Within r2SCAN+U+rVV10, monoclinic Fe₂NaRbCl₆ (C2/c) is found to have a formation enthalpy of -1.57 eV per atom.
Within r2SCAN+rVV10, tetragonal ReCs₂Br₅F (I4mm) is found to have an electron band mass of 14.00 mₑ.
hexagonal Gd₂RbCsS₄ (P-6m2) was studied in r2SCAN+rVV10, where its hull distance equals 0.0 meV per atom, its E_coh equals 4.95 eV per atom and its ρ equals 4.84 g/cm^3.
tetragonal SrCs₂F₄ (I4/mmm) (-0.5% biaxial strain in the (001) plane) was studied in r2SCAN+rVV10+SOC, where its mean atomic volume equals 23.2 Å3/atom.
The H interstitial (Hᵢ) in monoclinic Zn₂MoO₇Te (P2₁) was studied in r2SCAN with HSE06 band edges, where its no-phonon line energy for hole trapping by the defect in charge state 0 equals 3.47 eV, its relaxation energy for hole capture in charge state 0 equals 0.92 eV, its mean phonon energy E_ph for capture of a hole by the 0 charge state equals 78 meV, its lower bound on the Huang–Rhys factor S for hole capture in charge state 0 equals 11.7, its classical activation energy for non-radiative capture of a hole by the defect with charge 0 equals 1.78 eV and its peak photon energy emitted if hole capture by the 0 charge state is radiative equals 2.55 eV.
monoclinic Mn₃Ca₂O₈ (C2/m) (at 300 K) was studied in r2SCAN+U, where its force from third-order IFCs as % of that from second-order IFCs at classical thermal displacements equals 13, its 4ph percentage of the scattering rate of heat-carrying modes equals 3 and its wave-like tunneling share of κ_L in percent equals 2.
MoTe2 (P63mc) was studied in r2SCAN+rVV10, where its hull distance equals 8 meV per atom, its E_coh equals 3.97 eV per atom, its ρ equals 7.45 g/cm^3 and its ΔE_f with SOC equals -0.289 eV per atom. When MoTe2 (P21/m) is measured, the formation enthalpy is -0.2902 eV/atom (powder, 298.15 K, quoted from O'Hare and Hope). When MoTe2 (P63/mmc) is measured, the cohesive energy is 4.05 eV per atom (heats of formation) and the density is 7.7 g/cm³.
Within HSE, monoclinic Na₂LaCO₇P (P2₁/m) is found to have a calculated minimum direct band gap of 6.03 eV and a calculated E_g^SOC of 6.03 eV.
orthorhombic O (Cmme) was studied in r2SCAN+D3(BJ), where its total-energy difference E − E_C2/m equals 131.3 meV per atom.
Ba4OCl6 (P63mc) was studied in r2SCAN+rVV10, where its shear elastic modulus equals 13.0 GPa, its Young's modulus equals 34.6 GPa, its Poisson's ratio (μ) equals 0.34, its ρ equals 4.01 g/cm^3, its bulk modulus equals 33.9 GPa and its universal anisotropy factor A_U equals 0.14. Measurements on Ba4OCl6 (P63mc) find a density of 3.98 g/cm³ (single crystal, directly measured density, direct density measurement).
Within r²SCAN, hexagonal InAuTi₄N₂ (P-6m2) is found to have an average Bader volume per Ti atom of 9.9 Å^3, an average Bader volume per Au atom of 23.6 Å^3, an average Bader volume per In atom of 24.4 Å^3 and an average Bader volume per N atom of 11.7 Å^3.
Positive charge carriers (holes) in tetragonal CdP₂ (I4₁22) was studied in HSE06 + SOC, where its peak thermoelectric power factor per relaxation time at 300 K equals 7.6 ×10¹⁰ W/(m K² s), its peak thermoelectric power factor per relaxation time at 600 K equals 22 ×10¹⁰ W/(m K² s) and its peak thermoelectric power factor per relaxation time at 900 K equals 38 ×10¹⁰ W/(m K² s).
Dy substituting for Mg (Dy_Mg) in majindeite (Mo₃Mg₂O₈) (site 2b at 1/3 2/3 0.39, in the growth that favours it most) was studied in r2SCAN with HSE06 band edges (remark: further charges may be stable), where its formation energy E_f of the defect with charge +1 for a Fermi level at the top of the valence band equals -0.68 eV.
orthorhombic antiperovskite Sr₃SiO was studied in r2SCAN+rVV10, where its pressure coefficient dω/dp of the highest optical phonon equals 9.6 cm-1/GPa, its Gruneisen parameter of the highest phonon mode equals 1.33, its lowest mode gamma of vibrations at 50 cm-1 or higher equals -0.2 and its B equals 52 GPa.
Within r²SCAN, HgBeTe2 (I-42d) (remark: signs depend on the cell's orientation) is found to have a d14 (SHG) of 94.3 pm/V.
Within r2SCAN+rVV10, orthorhombic Ga₂YbSe₄ (Cccm) is found to have a bulk modulus of 43 GPa.